DFT results

Y2RuZn4 (P4/nmm) was studied in DFT-r2SCAN, where its abs(C_Q) for Zn equals 14.4 MHz and its highest ν_NQR(Zn) equals 4.04 MHz.
Within r2SCAN+rVV10, Fm-3m MgS(100) on Pna21 MgSiN2(010) is found to have an ideal work of separation of 1.97 J/m², a shortest distance across the interface of 2.05 Å and an interface dipole Δ of -0.344 eV.
Within DFT-r2SCAN, ScZr2GaC (P4/mmm) is found to have a number of electrons in occupied 4p states per Ga atom of 2.6, a Ga 4p-band center vs. E_F (occupied states) of -2.17 eV, a number of electrons in occupied 2p states per C atom of 3.4 and a C 2p-band center vs. E_F (occupied states) of -3.37 eV.
SrMgHf2O6 (P42/nmc) was studied in a hybrid's calculation of manganese's light (HSE06 ΔSCF on r2SCAN+U's structure, scaled to measurement), where its Mn²⁺ photoluminescence (PL) energy equals 2.4 eV.
GeVF8 (Pmna) was studied in r2SCAN+U+rVV10, where its maximum local moment m_max equals 0.75 μ_B, its volume magnetization μ_0M equals 0.00 T and its energy change from FM to the most stable non-FM ordering equals -8 meV per magnetic atom.
Within DFT-r2SCAN, AgAlSiO4 (I-4) is found to have a cell volume per atom of 13.4 Å^3/atom.
Within DFT-r2SCAN, ordered Cs1.5K0.5TeO4 (P-3m1) is found to have an average Bader volume of Cs of 36.2 Å³, an average Bader volume of K of 19.3 Å³, an average Bader volume of Te of 13.1 Å³ and an average Bader volume of O of 19.9 Å³.
P-type carriers in KMgBi (P4/nmm) was studied in r2SCAN + spin-orbit coupling (remark: The undoped crystal's own electrons and holes change the coefficient by 10 μV/K or more up to 10¹⁸ per cm³ at 600 K and up to 10¹⁹ at 900 K, and the second set's often at heavier doping and lower temperature too. Those values, of which some even have their sign reversed, hang on the gap, and on giving electrons and holes the same relaxation time. r2SCAN usually makes a gap too narrow. HSE06 gives these bands a gap of 0.46 eV), where its (PF/τ)_max (300 K) equals 5.9 ×10¹⁰ W/(m K² s), its (PF/τ)_max (600 K) equals 11 ×10¹⁰ W/(m K² s) and its (PF/τ)_max (900 K) equals 19 ×10¹⁰ W/(m K² s).
L12 MgAg3 (Pm-3m) was studied in DFT-r2SCAN, where its √⟨v_F²⟩ equals 13.67 10⁵ m/s, its ω_p,a equals 8.84 eV, its plasma frequency ω_p along b equals 8.84 eV and its c-axis plasma energy ħω_p equals 8.84 eV.
SrMg2Ir (Cmcm) was studied in DFT-r2SCAN, where its cell volume per atom equals 24.2 Å^3/atom.
Within DFT-r2SCAN, CaRh2Bi2 (P21/m) is found to have a density of states at the Fermi energy of 0.60 per eV per atom.
Within Boltzmann equation in r2SCAN, with Ti's mass set to 118.7, Ruddlesden–Popper Sr3Ti2O7 (I4/mmm) (temperature: 300, mass of: Ti, mass: 118.7) is found to have an off-diagonal share of the phonon thermal conductivity at 300 K from r2SCAN Boltzmann transport with one atomic species assigned a different mass of 16.50 %, a four-phonon scattering fraction for heat-carrying modes at 300 K from the Boltzmann transport equation with r2SCAN and an altered atomic mass for one element of 16.4 %, a mean free path Λ_50 at which the normalized cumulative κ_lat reaches 0.5 (r²SCAN BTE, one element's mass modified, T = 300 K) of 4.7 nm, a lattice thermal conductivity along the a axis at 300 K from the Boltzmann transport equation in r2SCAN with the atomic mass of one element changed of 5.01 W/(m K), a b-axis lattice thermal conductivity at 300 K (BTE, r2SCAN) with the atomic mass of one element changed of 5.01 W/(m K) and a κ_ph ∥ c (300 K, phonon BTE, DFT-r2SCAN, modified mass for one element) of 2.75 W/(m K).